PtAs in P-3m1 by PET-OMat-S (machine-learned potential) (remark: without LO-TO splitting) -> highest Γ-point phonon frequency 235 cm-1
InSn in P4/mmm, -2% uniaxial strain along [100] by GGA-PBEsol (remark: doubtful: the k-mesh, or the interpolation on it, may be too coarse; without LO-TO splitting) -> highest Γ-point phonon frequency 97 cm-1
CuAlF4 in I-4 by HSE (remark: doubtful: it relaxed to a cell whose proportions differ from the given one's by over 8%; without LO-TO splitting) -> highest Γ-point phonon frequency 783 cm-1
SiSSe in C2/m, 3 GPa by r2SCAN+D3(BJ) (remark: without LO-TO splitting) -> highest Γ-point phonon frequency 589 cm-1
Ca2BiSbO6 in R-3, 2 GPa by r²SCAN (remark: without LO-TO splitting) -> highest Γ-point phonon frequency 691 cm-1
SrIr2In2 in P4/nmm by PET-MAD-S 1.6 (machine-learned potential) (remark: without LO-TO splitting) -> highest Γ-point phonon frequency 194 cm-1
SrGeCl6 in Fm-3m by SevenNet-0 (machine-learned potential) (remark: without LO-TO splitting) -> highest Γ-point phonon frequency 299 cm-1
InGaZnO4 in R3m, -2% biaxial strain in the (0001) plane by GGA-PBEsol (remark: without LO-TO splitting) -> highest Γ-point phonon frequency 629 cm-1
In2Ga2N3As in Pmm2, (010) biaxial strain, ε = +1.2% by GGA-PBEsol (remark: without LO-TO splitting) -> highest Γ-point phonon frequency 536 cm-1
C4H12I4N2 in P-1, 3 GPa by r²SCAN (remark: without LO-TO splitting) -> highest Γ-point phonon frequency 3247 cm-1
BaPtS6 in P-1 by r2SCAN+rVV10 (remark: has imaginary modes; without LO-TO splitting) -> highest Γ-point phonon frequency 503 cm-1
SrGeSe2 in Pmc2_1 by r2SCAN+rVV10 (remark: without LO-TO splitting) -> highest Γ-point phonon frequency 263 cm-1
double perovskite NaLaFeWO6 by r2SCAN+U (remark: without LO-TO splitting) -> highest Γ-point phonon frequency 845 cm-1
NbAs in I4_1md, +1.8% [100]/[001] shear strain by N12 (remark: without LO-TO splitting) -> highest Γ-point phonon frequency 286 cm-1 [measured: unstrained NbAs (body-centred tetragonal, non-centrosymmetric (C4v), I41md): highest zone-centre phonon 275 cm⁻¹ (single crystal, 300 K, Raman spectroscopy)]
GeRuS in Pmn2_1 by r²SCAN (remark: without LO-TO splitting) -> highest Γ-point phonon frequency 413 cm-1
CsZnInCl6 in P312 by optPBE-vdW (remark: without LO-TO splitting) -> highest Γ-point phonon frequency 261 cm-1
Zn6SeSTe4 in I222, (010) biaxial strain, ε = -2.4% by PET-OMat-S+D3(BJ) (machine-learned potential) (remark: without LO-TO splitting) -> highest Γ-point phonon frequency 286 cm-1
ordered Mg0.5Zn0.5S in P3m1 by r²SCAN (remark: without LO-TO splitting) -> highest Γ-point phonon frequency 366 cm-1
B19 MoRh in Pmma, +2.4% uniaxial strain along [010] by PET-OMAD-S (machine-learned potential) (remark: without LO-TO splitting) -> highest Γ-point phonon frequency 214 cm-1
ZrS3 in P21/m by r2SCAN+rVV10 (remark: without LO-TO splitting) -> highest Γ-point phonon frequency 537 cm-1 [measured: highest zone-centre phonon 530 cm⁻¹ (298 K, Ag mode, Raman)]
Ti2PdNiZn2In2 in P-4m2 by GGA-PBEsol (remark: without LO-TO splitting) -> highest Γ-point phonon frequency 254 cm-1
AsTe2 in C2/m, +1.5% [001]/[010] shear strain by GGA-PBEsol (remark: without LO-TO splitting) -> highest Γ-point phonon frequency 192 cm-1
NbV2Sb in Ama2 by GGA-PBEsol (remark: without LO-TO splitting) -> highest Γ-point phonon frequency 275 cm-1
CoO2H in R-3m by r2SCAN+U (remark: has imaginary modes; without LO-TO splitting) -> highest Γ-point phonon frequency 1354 cm-1
TiNbSnC in P-3m1 by GGA-PBEsol (remark: without LO-TO splitting) -> highest Γ-point phonon frequency 659 cm-1
Ba2InAlSe5 in Cmc2_1 by r2SCAN+rVV10 (remark: without LO-TO splitting) -> highest Γ-point phonon frequency 406 cm-1
Ca2RhTiO6 in P21/c by r²SCAN (remark: without LO-TO splitting) -> highest Γ-point phonon frequency 770 cm-1
MoSiGe in P3_212 by GGA-PBEsol (remark: without LO-TO splitting) -> highest Γ-point phonon frequency 356 cm-1
Au2Al2SeS3 in C2 by GGA-PBEsol (remark: without LO-TO splitting) -> highest Γ-point phonon frequency 421 cm-1
NbAuAl2 in P4/mmm by r²SCAN (remark: without LO-TO splitting) -> highest Γ-point phonon frequency 328 cm-1
ordered Rb0.5K0.5F in Fm-3m by LDA (remark: without LO-TO splitting) -> highest Γ-point phonon frequency 223 cm-1
Si4GeSn3 in Pmm2, -0.8% biaxial strain in the (010) plane by MACE-MPA-0 (machine-learned potential) (remark: without LO-TO splitting) -> highest Γ-point phonon frequency 376 cm-1